Computed values

* β-sodium aluminum dioxide: DFT-r2SCAN average Bader volume of Na 8.7 Å³, average Bader volume of Al 3.5 Å³, average Bader volume of O 18.4 Å³
* tetragonal SrNiSn2Ge in I4mm, tetragonal: DFT-r2SCAN formation energy from the elements -0.45 eV per atom
* rhombohedral Sc2Cu7 in R-3m, rhombohedral: DFT-r2SCAN elastic stiffness C11 197 GPa, elastic stiffness C12 97.4 GPa, elastic stiffness C13 87.6 GPa, elastic stiffness C33 217 GPa, elastic stiffness C44 44.2 GPa, elastic stiffness C14 3.4 GPa
* Sc4GeTe2S in P2/m: DFT-r2SCAN volume-normalized absorption cross section of a small nanosphere in water (400–700 nm) 16 μm²/μm³, volume-normalized absorption cross section of a small nanosphere in water (700–1350 nm) 8.4 μm²/μm³
* rhombohedral ordered Mg0.8Zn0.2Se in R3m, rhombohedral, interstitial hydrogen atom: DFT-HSE06 ε(+/-) − E_v 1.69 eV, E_c − ε(+/-) 1.36 eV
* film of WC-type MoP (10-10) on cubic La2O3 (110): r2SCAN+rVV10 closest atomic contact across the interface 1.61 Å, interface dipole 3.07 eV
* film of cubic GaAs (110) on tetragonal CuInS2 (110): DFT-HSE06 VBO (film relative to the substrate) 0.52 eV
* NpAm4O10 in I4/mmm, 237Np Mössbauer spectrum: DFT-r2SCAN Np Mössbauer isomer shift with respect to NpAl2 -19 mm/s
* hexagonal ordered W0.5Mo0.5Se2 in P-6m2, hexagonal, gadolinium substitutional on tungsten, growth conditions giving the lowest defect formation energy: r2SCAN+rVV10 with HSE06 band edges (remark: further charges may be stable) defect formation energy at the valence band maximum (q = -1) 4.14 eV
* monoclinic IrNiCu2 in C2/m, monoclinic, +2% (100) biaxial strain: DFT-HSE06 D(E) averaged from about 0.2 eV below to about 0.2 eV above E_F 0.383 states/eV per atom, average band velocity magnitude at E_F 5.470 10⁵ m/s, energy relative to the unstrained structure 13.36 meV per atom, half-trace of the in-plane stress tensor (compression negative) 8.400 GPa
* trigonal ordered Ba0.5Ca0.5CO3 in P321, trigonal: DFT-r2SCAN elastic stiffness C11 127 GPa, elastic stiffness C12 62.1 GPa, elastic stiffness C13 39.3 GPa, elastic stiffness C33 82.0 GPa, elastic stiffness C44 23.6 GPa, elastic stiffness C14 -3.3 GPa
* K3ZnH5 in I4/mcm, (110) surface, ending in K2H2 over K, from the bulk band edges: DFT-r2SCAN VBM depth below vacuum 4.40 eV
* orthorhombic AuAsSe in Pca21, orthorhombic, n-type conduction: r2SCAN+SOC (remark: The undoped crystal's own electrons and holes change the coefficient by 10 μV/K or more up to 10¹⁸ per cm³ at 600 K and up to 10¹⁹ at 900 K, and the second set's often at heavier doping and lower temperature too. Those values hang on the gap, and on giving electrons and holes the same relaxation time. r2SCAN usually makes a gap too narrow. HSE06 gives these bands a gap of 0.71 eV) maximum PF/τ at room temperature 5.3 ×10¹⁰ W/(m K² s), maximum PF/τ at 600 K 15 ×10¹⁰ W/(m K² s), maximum PF/τ at 900 K 30 ×10¹⁰ W/(m K² s)
* orthorhombic calcium pyrotantalate (Ca2Ta2O7) in Cmc21, orthorhombic: DFT-r2SCAN dimensionless Fröhlich coupling strength for electrons 3.08, e⁻ polaron binding energy 209 meV, conduction-band polaron mass 1.6 m_e, mean polar LO phonon energy 66 meV
* BaSeWO6 in P3: PET-OMAD-S+D3(BJ) (machine-learned potential) lowest ω_opt(Γ) (< 0 if imaginary) 72.26 cm^-1
* monoclinic C16H12CoN2O6 in P21/c, monoclinic: r2SCAN+rVV10 shifted to the HSE06 gap direct optical absorption onset E_onset at 1 μm⁻¹ 4.11 eV, calculated offset of the absorption onset above the band gap 0.35 eV, direct contribution to the absorption coefficient at 589 nm 0.00 per μm, ideal solar conversion efficiency of a 0.5 micron thick PV cell without phonon-assisted absorption 0.0 %
* MgSc2O4 in Fd-3m, (111) surface, ending in half a plane of Sc over Mg, from the bulk band edges: DFT-r2SCAN surface electron affinity 0.10 eV
* Sr2Sn in Pnma, Sr 3d core level, reference: strontium, in space group 225: DFT-r2SCAN electron binding energy with the valence band edge E_v taken as zero 133.62 eV, ΔBE -0.58 eV, initial-state component of the XPS chemical shift -0.86 eV, screening contribution to the core-level shift 0.28 eV
* hexagonal V2AlB6(10-11) surface in P6/mmm, hexagonal: DFT-r2SCAN specific surface energy 2.42 J m-2
* film of β-FeSi2 (110) on tetragonal SrS2 (100): r2SCAN+rVV10 with HSE06 band edges VBO (film relative to the substrate) 0.665 eV, CBO (film relative to the substrate) -0.0878 eV
* Ti4AuInN2 in P-6m2: DFT-r2SCAN calculated band gap E_g 0.00 eV
* tetragonal Ti8CoIr in P4/m, tetragonal, (1+1) SL: DFT-PBEsol D(E) averaged from about 0.4 eV below to about 0.4 eV above E_F 1.236 states/eV per atom
* hexagonal Bi2Si3O9 in P63/m, hexagonal, +1.2% axial strain in the [1-100] direction: DFT-PBEsol orientationally averaged effective hole mass (harmonic average) 1.999 m_e, energy relative to the unstrained structure 0.627 meV per atom, uniaxial normal stress (compression negative) 1.403 GPa
* cubic Fe3Ir(100) surface in Fm-3m, cubic, half a layer of Fe termination above FeIr: DFT-r2SCAN outward relaxation of surface Fe atoms relative to the slab center -0.11 Å
* tetragonal Mg3Cu2 in P4/mbm, tetragonal: DFT-r2SCAN EFG tensor eigenvalue V_zz for Cu -2.08 ×10²¹ V/m², EFG asymmetry parameter η at the Cu site 0.22, magnitude of the Cu quadrupole coupling constant 11.1 MHz, highest pure quadrupole resonance frequency of copper 5.58 MHz
* rhombohedral antimony(III) selenide (Sb2Se3) in R-3c, rhombohedral, (0001) face, Sb termination above 3 Se, from the bulk band edges: r2SCAN+rVV10 VBM depth below vacuum 3.87 eV [expt.: Sb2Se3 (orthorhombic, Pbnm setting, Pnma): surface ionisation energy 5.13 eV ((100) face, XPS valence band edge and secondary electron cut-off)]
* rhombohedral Ag6Sn in R-3m, rhombohedral: r2SCAN, with independent particles extinction coefficient κ of the film at a wavelength of 193 nm 1.30, optical constant n of the film at a wavelength of 193 nm 1.09
* orthorhombic Ag2HgGeSe4 in Pmn21, orthorhombic: DFT-r2SCAN atomic volume 26.6 Å³/atom
* ZrNi2Si2 in I4/mmm, neutral Zr vacancy, Zr-rich: DFT-r2SCAN unrelaxed formation energy E_f 4.52 eV, change in net magnetisation 0.0 Bohr magnetons
* monoclinic BaAs2S4 in Cc, monoclinic: r2SCAN+rVV10 effective mass of electrons 0.92 m_e
* trigonal Be4VO5 in P3m1, trigonal: r2SCAN+U (remark: the magnetic order is undecided) magnetic moment per atom 0.00 μB per atom
* orthorhombic ordered Mg0.25Hg0.75S0.5Se0.5 in Fmm2, orthorhombic: PET-OMat-S (machine-learned potential) formation energy from the elements -0.44 eV per atom